Simulation summary

Q: What does r²SCAN+rVV10 give for the Ag₃Sn(001)/GeSe(100) interface (remark: this method failed a lab check: work of separation)?
A: The separation work is 0.62 J/m^2.

In the lab, SbSeI (Pnma) shows a formation enthalpy of -22.3 kcal/mol (vapour pressure measurement).
Q: What does r²SCAN+rVV10, corrected for spin-orbit coupling give for antimony selenoiodide (SbSeI) (Pnma)?
A: The ΔEf is -0.4 eV/atom.

Q: What does r²SCAN give for BaAsO3 (P1)?
A: The C11 is 35.8 GPa, the C12 is 15.6 GPa, the C13 is 20.2 GPa, the C22 is 42.5 GPa, the C23 is 19.4 GPa and the C33 is 94.8 GPa.

Task: estimate the r²SCAN+rVV10 result for Cs₂Ce₂HfS₆ (C2/m).
Answer: me* 1.10 m0

Q: What does r²SCAN give for Ca₄SiP₄ (P4₂/nmc) (300 K)?
A: The median MFP of heat-carrying phonons is 43 nm, the median group velocity vg of the heat carriers is 3.6 km s⁻¹ and the median lifetime of heat-carrying phonons is 9.9 ps.

Task: estimate the HSE06 result for Ba2CuSi2O7 (P-421m) (at 6 GPa).
Answer: calculated band gap 3.7 eV

Task: estimate the r²SCAN result for GdPdBi (F-43m).
Answer: ρ_calc 10.31 g/cm^3, decomposition energy ΔEd (compound minus competing phases) -138 meV/atom and cohesive energy 4.49 eV/atom

Task: estimate the r²SCAN+rVV10 result for a self-trapped electron polaron in Ga₄Sb₃As (P4̄3m) (remark: no self-trapped carrier was found).
Answer: polaron binding energy 0.00 eV

As measured, MgTiO3 (R-3) has a bulk modulus of 161 GPa (single crystal, high-pressure single-crystal X-ray diffraction).
Q: What does PBEsol give for geikielite (MgTiO3) (R-3)?
A: The bulk modulus is 173 GPa.

Q: What does r²SCAN+rVV10 give for CaLaRh (R3̄m)?
A: The imaginary part of the interband dielectric function at 0.5 eV is 60, the imaginary part of the interband dielectric function at 0.75 eV is 37, the imaginary part of the interband dielectric function at 1 eV is 28, the imaginary part of the interband dielectric function at 1.25 eV is 22, the imaginary part of the interband dielectric function at 1.5 eV is 17 and the imaginary part of the interband dielectric function at 2 eV is 13.

Q: What does HSE12 give for a neutral Cl vacancy defect (Vac_{Cl}) (site 2 of 3) in a sheet of Nb₃TeCl₇ (supercell of 33 atoms)?
A: The total magnetic moment per cell is 1 Bohr magnetons.

Task: estimate the PBE0 result for Sr on La's site next to Y on La's site in hexagonal La2O3 (P-3m1) (remark: the host may rearrange around Sr_La–Y_La(+1)).
Answer: trap level Et − Ev (+1/0) 0.85 eV

Task: estimate the r²SCAN result for Nd₃NiGaS₇ (P6₃) (300 K).
Answer: frequency at 50% cumulative lattice thermal conductivity 36 cm⁻¹ and frequency at 90% cumulative lattice thermal conductivity 88 cm⁻¹

Q: What does r²SCAN give for the Ti₃Mo₃B₄ (113) surface (Amm2)?
A: The surface energy is 3.2 J/m^2.

Task: estimate the HSE06 with spin–orbit coupling result for LaPdAs (P6₃/mmc).
Answer: a-axis Seebeck coefficient αa (undoped, T = 300 K) -10 uV/K, a-axis Seebeck coefficient αa (undoped, T = 600 K) 1 uV/K, a-axis Seebeck coefficient αa (undoped, T = 900 K) 13 uV/K, intrinsic Seebeck coefficient along the c axis at 300 K -2 uV/K and intrinsic Seebeck coefficient along the c axis at 900 K -59 uV/K

Q: What does r²SCAN give for SrCu₂Ga (R3̄m)?
A: The density of states at the Fermi level is 0.45 per eV per atom.

Q: What does r²SCAN give for CaAg4Au8 (I4/mmm)?
A: The Ca 3d contribution to N(EF) in states per eV per Ca atom is 0.20, the Ag 4d contribution to N(EF) in states per eV per Ag atom is 0.049 and the Au 5d contribution to N(EF) in states per eV per Au atom is 0.060.

Q: What does r²SCAN shifted to the HSE06 gap give for SnSiF₆ (Fm3̄m)?
A: The long-wavelength refractive index is 1.48, the ε∞ is 2.18, the 589 nm refractive index is 1.49, the V-number is 38, the direct absorption edge (α = 1 μm⁻¹) is 6.40 eV and the calculated blueshift of the absorption onset from the bandgap is 0.28 eV.

Task: estimate the rVV10 result for TiVSn₂S₈ (P3̄m1) (-1.2% isotropic strain within the (0001) plane).
Answer: average volume per atom 21 Å³/atom

Q: What does r²SCAN give for defect chalcopyrite cadmium thiogallate?
A: The Frohlich constant for electrons is 0.705, the stabilisation energy of the electron polaron is 25 meV, the electron polaron effective mass is 0.27 m0, the hole Fröhlich coupling constant is 1.83 and the E_bind of the hole polaron is 67 meV.

Task: estimate the r²SCAN result for TaNbCo₃Cu (R3m) (remark: doubtful: a missing or small moment may come from starting with too little spin, or none).
Answer: unit cell dimension a 4.789 Å, c-axis length 11.44 Å, ρ_calc 11.28 g/cm^3 and average nearest-neighbour interatomic distance 2.483 Å

Task: estimate the r²SCAN+rVV10 result for C₈H₁₂N₆NiO₆ (P2₁/c).
Answer: Pugh ratio (K/G) 3.42, longitudinal wave speed cL 4.23 km s⁻¹, shear sound velocity 1.94 km s⁻¹, average sound speed v_avg 2.18 km s⁻¹, ΘD 305 K and minimum lattice thermal conductivity κ_min 0.99 W/m-K

Q: What does HSE06 give for Na₂FeGeF₆ (P1)?
A: The calculated band gap is 3.9 eV.

Task: estimate the r²SCAN result for MgPdPtZn (I-4m2).
Answer: ΔEf -0.7 eV/atom